DFT results

r2SCAN+rVV10 gives 1L ZrSe<sub>2</sub> on a Rh(100) electrode a work of separation without relaxation of 1.563 J m-2, an out-of-plane spacing between the 2D layer and the electrode of 2.173 Å, a contact work function of 5.201 eV and a vacuum level with the sheet relative to that without it of -0.080 eV.
r2SCAN meta-GGA predicts that AgRu3O12 (R3c) has an Ag-site V<sub>zz</sub> of -0.25 ×10²¹ V/m², an Ag quadrupolar asymmetry parameter η<sub>Q</sub> of 0.00, a Ru-site V<sub>zz</sub> of 5.98 ×10²¹ V/m², a Ru quadrupolar asymmetry parameter η<sub>Q</sub> of 0.83, an abs(C<sub>Q</sub>) for Ru of 66.5 MHz and a highest-frequency Ru NQR line of 18.1 MHz.
r2SCAN meta-GGA gives La<sub>3</sub>SbO<sub>7</sub> (Cmcm, #63) a second-order elastic constant C<sub>11</sub> of 258 GPa, a second-order elastic constant C<sub>12</sub> of 96.3 GPa, a second-order elastic constant C<sub>13</sub> of 117 GPa, a second-order elastic constant C<sub>22</sub> of 177 GPa, a second-order elastic constant C<sub>23</sub> of 52.6 GPa and a second-order elastic constant C<sub>33</sub> of 238 GPa.
optB88-vdW predicts that a slab cut parallel to the (101) plane of TaRu<sub>3</sub>Ge<sub>2</sub> (thickness ≈ 11 Å, indices referred to the ordered cell, Pd substituted for the outermost Ru) has a WF of 4.95 eV.
r2SCAN meta-GGA gives CaAu3Si2 (C2/m) an unscreened Drude ħω_p of 4.31 eV, a smallest principal Drude plasma energy ħω_p of 3.05 eV, a lowest volume plasmon energy E<sub>p</sub> of 13.64 eV, a Q<sub>LSP</sub> (−ε′/ε″) at 633 nm of 0.36, an α<sub>s</sub> (opaque sample) of 39 % and a luminous transmittance T<sub>lum</sub> for a 10 nm thin film of 32 %.
r2SCAN meta-GGA gives YIr2Ge4 (Pnma) an electron occupation of the 4d subshell per yttrium atom of 2.3, a mean energy of the filled yttrium 4d states measured from the Fermi level of -3.61 eV, an electron occupation of the 5d subshell per iridium atom of 8.0, a mean energy of the filled iridium 5d states measured from the Fermi level of -3.47 eV, an electron occupation of the 4s subshell per germanium atom of 1.4 and a mean energy of the filled germanium 4s states measured from the Fermi level of -9.18 eV.
DFT (PBEsol) gives As2O3 (P31c) (remark: doubtful: two programs disagree under PBEsol) a V/N of 15.0 Å3/atom. In the lab, As2O3 (P21/c) shows a volume of 15.30 Å³/atom (diffraction).
DD-RSH-CAM predicts that a substitutional Ga impurity at the Si site in hexagonal MoSi<sub>2</sub> has a trap level E<sub>t</sub> − E<sub>v</sub> (0/1−) of 0.00 eV and a trap depth E<sub>c</sub> − E<sub>t</sub> (0/1−) of 0.37 eV.
DFT (PBEsol) gives beta-Ga2O3 (C2/m) (+3% biaxial strain in the (010) plane) an elastic strain energy of 19.24 meV atom⁻¹ and a half-trace of the in-plane stress tensor (compression negative) of 9.651 GPa.
r2SCAN meta-GGA gives Ta<sub>4</sub>GaP (P4/mcc, #124) an average net Bader charge per Ta atom of 0.68 e, an average net Bader charge per Ga atom of -1.09 e and an average net Bader charge per P atom of -1.64 e.
r2SCAN+rVV10 gives ScCoBC (Pm, #6) (ordering with Pm symmetry, 33% of pairs unlike) a V/N of 10.9 Å3/atom.
r2SCAN meta-GGA predicts that Pd<sub>9</sub>AuGa<sub>2</sub> (P4/mmm, #123) has a shortest Pd–Ga bond length of 2.69 Å, a Pd–Pd nearest-neighbor distance of 2.71 Å and a shortest Pd–Au bond length of 2.81 Å.
r2SCAN meta-GGA gives ordered Sr<sub>0.5</sub>Ca<sub>0.5</sub>F<sub>2</sub> (P4/mmm, #123) a per-axis rms displacement of Sr atoms from equilibrium at 0 K of 0.039 Å, a per-axis rms displacement of Ca atoms from equilibrium at 0 K of 0.048 Å and a per-axis rms displacement of F atoms from equilibrium at 0 K of 0.062 Å.
PET-MAD-S 1.6+D3(BJ) (machine-learned potential) predicts that Cs<sub>4</sub>SiGeS<sub>6</sub> (Cm, #8) (under 2 GPa pressure) has a minimum optical phonon frequency ω<sub>min</sub> at the Γ point (imaginary modes negative) of 23.18 cm⁻¹.
r2SCAN+SOC gives CaSc2HfS6 (R3) an energy separation between the VBM and the split-off band of 0.12 eV, a valence-band spin splitting of 0.00 meV, a valence-band spin-splitting coefficient α of 0.05 eV Å and a conduction band spin-splitting energy of 24 meV.
r2SCAN+rVV10 predicts that SrLaTeSe (R3m) has a bare plasma frequency ω<sub>pl</sub> of 3.35 eV, an rms electron group velocity at E<sub>F</sub> of 5.32 ×10⁵ m/s, a λ × ρ<sub>0</sub> of 24.2 ×10⁻¹⁶ Ω m², a minimum plasma frequency of 3.05 eV, a largest principal plasma frequency of 3.50 eV and a resistivity–mean free path product along the best axis of 22.7 ×10⁻¹⁶ Ω m².